Simulation summary

## Ni3SnN (Pm-3m), +3% biaxial strain in the (111) plane, other dimensions held
PBEsol+DMFT results
electronic heat capacity coefficient γ: 13.365 mJ/(mol K²)

## corundum-type V2O3 (R-3c)
PBEsol+DMFT results
electronic heat capacity coefficient γ: 76.95 mJ/(mol K²)

## Y3AgPd2Si2Ge (Amm2), +1% uniaxial strain along [100]
PBEsol+DMFT results
electronic heat capacity coefficient γ: 13.176 mJ/(mol K²)

## Ir3Pd2 (I4/mmm)
PBEsol+DMFT results
electronic heat capacity coefficient γ: 15.780 mJ/(mol K²)

## 3R-NbS2 (R3m), +0.5% biaxial strain in the (0001) plane
PBEsol+DMFT results
electronic heat capacity coefficient γ: 7.650 mJ/(mol K²)
experimental value: NbS2 (P63/mmc): Sommerfeld coefficient 18.39 mJ/(mol K²) (below 10 K, from the heat capacity, on a polycrystal)

## CoPt2Ni9 (P-3m1), +1% biaxial strain in the (0001) plane
PBEsol+DMFT results
electronic heat capacity coefficient γ: 231.6 mJ/(mol K²)

## Mg5Co (P4/mmm)
PBEsol+DMFT results
electronic heat capacity coefficient γ: 8.472 mJ/(mol K²)

## Ta4CoCuAl4 (Amm2)
PBEsol+DMFT results
electronic heat capacity coefficient γ: 24.61 mJ/(mol K²)

## LaCoNiP2 (I-4m2), +2% biaxial strain in the (001) plane
PBEsol+DMFT results
electronic heat capacity coefficient γ: 21.395 mJ/(mol K²)

## FeRhSe2 (P-4m2)
PBEsol+DMFT results
electronic heat capacity coefficient γ: 5.516 mJ/(mol K²)

## A15 Nb3Al (Pm-3n), at 4.5 GPa
PBEsol+DMFT results
electronic heat capacity coefficient γ: 19.496 mJ/(mol K²)
experimental value: Nb3Al (A15, Pm-3n) at ambient pressure: Sommerfeld coefficient 36 mJ/(mol K²)

## CoAg (P3m1)
PBEsol+DMFT results
electronic heat capacity coefficient γ: 28.04 mJ/(mol K²)

## PtCoAl (Pnma)
PBEsol+DMFT results
electronic heat capacity coefficient γ: 17.679 mJ/(mol K²)

## Co3Si (Pmmn)
PBEsol+DMFT results
electronic heat capacity coefficient γ: 35.044 mJ/(mol K²)

## LaCoBN (100) surface (P4/nmm), 9.2 Å film
PBEsol+DMFT results
electronic heat capacity coefficient γ: 3.248 mJ/(mol K²)

## ZrVS3Te (P3m1)
PBEsol+DMFT results
electronic heat capacity coefficient γ: 42.150 mJ/(mol K²)

## Pt2CoAl3 (P4/mmm), +0.75% uniaxial strain along [110]
PBEsol+DMFT results
electronic heat capacity coefficient γ: 11.622 mJ/(mol K²)

## Ti2NiAs (P2_1/m)
PBEsol+DMFT results
electronic heat capacity coefficient γ: 8.644 mJ/(mol K²)

## Co2PtNi3Al6, (100)-oriented slab, about 12 Å thick ({102} on the underlying tetragonal axes)
PBEsol+DMFT results
electronic heat capacity coefficient γ: 23.27 mJ/(mol K²)

## V2CrRu9 (P4/mmm)
PBEsol+DMFT results
electronic heat capacity coefficient γ: 41.00 mJ/(mol K²)

## Y3CoTe (P21/m)
PBEsol+DMFT results
electronic heat capacity coefficient γ: 7.790 mJ/(mol K²)

## VMoTaO6 (P-421m)
PBEsol+DMFT results
electronic heat capacity coefficient γ: 8.667 mJ/(mol K²)

## Co5Al4Si (P4/mmm)
PBEsol+DMFT results
electronic heat capacity coefficient γ: 23.91 mJ/(mol K²)

## Co5Ni (10-10) surface (P-62m), 7.4 Å film
PBEsol+DMFT results
electronic heat capacity coefficient γ: 221.88 mJ/(mol K²)

## LaCu3O4 (Pm-3n), at 12 GPa
PBEsol+DMFT results
electronic heat capacity coefficient γ: 10.912 mJ/(mol K²)

## NiPd3Zn4As4 (P-43m)
PBEsol+DMFT results
electronic heat capacity coefficient γ: 11.23 mJ/(mol K²)

## Mn2P (I4/mcm)
PBEsol+DMFT results
electronic heat capacity coefficient γ: 15.222 mJ/(mol K²)
experimental value: Mn2P (P-62m): Sommerfeld coefficient 23.7 mJ/(mol K²) (by adiabatic calorimetry)

## TbFe4Au (F-43m)
PBEsol+DMFT results
electronic heat capacity coefficient γ: 183.36 mJ/(mol K²)

## PdSiP2 (Ima2)
PBEsol+DMFT results
electronic heat capacity coefficient γ: 3.128 mJ/(mol K²)

## Ir3PtCo2 (P3m1)
PBEsol+DMFT results
electronic heat capacity coefficient γ: 74.04 mJ/(mol K²)

## ScCo4Sb2 (100) surface (P4_2/mnm), 10.9 Å film
PBEsol+DMFT results
electronic heat capacity coefficient γ: 95.13 mJ/(mol K²)

## NbVAu2 (P4/mmm), +0.75% biaxial strain in the (110) plane
PBEsol+DMFT results
electronic heat capacity coefficient γ: 17.020 mJ/(mol K²)